* B2 ScRu: DFT-PBEsol resistivity ρ at 300 K 7.9 uOhm cm
* MgSnF6 [R-3, rhombohedral]: r2SCAN+rVV10 (remark: without LO-TO splitting) highest-frequency Γ mode without LO–TO splitting 623 cm^-1
* V6ReSi [Pm-3, cubic]: DFT-r2SCAN D_calc 8.14 g/cm³, ΔE vs. competing phases 47 meV/atom, cohesive energy 5.39 eV atom⁻¹, electronic DOS g(EF) 0.67 per eV per atom
* LiMg [P4/mmm], 1 + 1 superlattice: RPBE out-of-plane (c-axis) ρλ product 9.879 10⁻¹⁶ Ω m²
* NiCoO2(OH)2 [P1, triclinic]: r2SCAN+U+rVV10 maximum local moment m_max 1.00 μ_B, saturation magnetization 0.19 T, energy gain of the FM state over the most stable alternative spin configuration 9 meV per magnetic atom
* LaZn [Pm-3m], at 6 GPa: DFT (LDA) mean density of states in a window of roughly ±0.2 eV centred on EF 0.904 states/eV per atom, mean Fermi velocity ⟨vF⟩ 5.089 10⁵ m/s
* w-BN [P63mc], +1.5% shear strain between [1-100] and [0001]: DFT-PBE calculated Eg^dir 8.287 eV; vs expt.: BN (hexagonal (h-BN), P63/mmc): smallest direct gap 6.4 eV (film, 300 K, photocurrent spectroscopy)
* NiAs-type SnCu, under an applied pressure of 6 GPa: DFT (LDA) mean atomic volume 16.9 Å³/atom; vs expt.: SnCu (P63/mmc) at ambient pressure: volume 19.33 Å³/atom (diffraction)
* Sr2EuSbO6 [R-3]: the free ion's multiplets free-ion μ_eff of the f ion at 300 K 3.1 μ_B
* M'-YbTaO4: DFT-r2SCAN calculated direct gap Eg^dir 0.97 eV
* BaSnWN4 [I-4, tetragonal]: DFT-HSE06 net spin moment 0.00 Bohr magnetons per atom
* β-Ti3Au [Pm-3n]: DFT-PBEsol mean density of states in a window of roughly ±0.2 eV centred on EF 0.940 states/eV per atom
* L12 LaPd3 [Pm-3m]: DFT-PBEsol logarithmic average phonon frequency ω_log 12.5 meV, electron–phonon coupling constant times mean square phonon energy 22 meV²
* Cs2LiVO4 [Cmc2_1, orthorhombic]: DFT-PBEsol calculated electronic band gap 3.98 eV; vs expt.: optical gap 3.7 eV (at an unstated temperature, by diffuse reflectance, on a polycrystalline sample)
* MnTe [P6_3/mmc, hexagonal]: r2SCAN+rVV10 D_calc 6.27 g/cm³, cohesive energy 3.52 eV atom⁻¹; vs expt.: MnTe (hexagonal, P63/mmc): density 6.2 g/cm³
* Li2Ti3Ag5 [P4/nmm, tetragonal]: DFT-PBEsol mean atomic volume 16.7 Å³/atom
* Ca3ZrN4 [I4/mmm, tetragonal]: r2SCAN+rVV10 smallest principal plasma frequency ħω_p 1.56 eV, flat-surface solar absorptance 59 %, visible light transmittance of a 20 nm thick film 49 %
* TlCaCl3 [Pm-3m]: DFT-HSE06 calculated direct gap Eg^dir 5.45 eV, D_calc 3.74 g/cm³, ΔE vs. competing phases 36 meV/atom; vs expt.: TlCaCl3 (phase not stated): density 3.77 g/cm³
* Sc3Sb2S [P-3m1, trigonal]: DFT-r2SCAN electrical resistivity due to phonon scattering at 300 K in the direction of highest conductivity, calculated with r²SCAN 32.78 uOhm cm, resistivity ratio of the least conductive to the most conductive direction at the r2SCAN level 2.18, phonon contribution to the resistivity at 77 K (Ziman formula, r2SCAN meta-GGA) 5.34 uOhm cm, r2SCAN relative temperature coefficient of the electron-phonon resistivity, d(ln ρ)/dT, at 300 K 0.371 % per K, τ_Drude (300 K, r2SCAN) 11.7 fs, intraband plasma energy at the r2SCAN level 3.23 eV
* Mo [Im-3m], -0.8% biaxial strain in the (001) plane: DFT-PBEsol product of resistivity and electron mean free path in the ab plane 5.786 10⁻¹⁶ Ω m², out-of-plane (c-axis) ρλ product 5.786 10⁻¹⁶ Ω m², strain energy per atom 3.678 meV/atom, mean in-plane stress σ∥ (positive = tensile) -4.774 GPa
* phase III KNO3: DFT-r2SCAN net spin moment 0.00 Bohr magnetons per atom
* SrTiO3 [R-3c, rhombohedral]: DFT-r2SCAN D_calc 5.11 g/cm³, cohesive energy 6.45 eV atom⁻¹; vs expt.: SrTiO3 (Pm-3m): density 5.122 g/cm³ (293 K)
* B2 TiRu: DFT (LDA) mean atomic volume 13.8 Å³/atom; vs expt.: volume 14.42 Å³/atom (diffraction)
* ScNiAl4Si2 [R-3m]: DFT-r2SCAN D_calc 3.24 g/cm³, cohesive energy 4.48 eV atom⁻¹, electronic DOS g(EF) 0.21 per eV per atom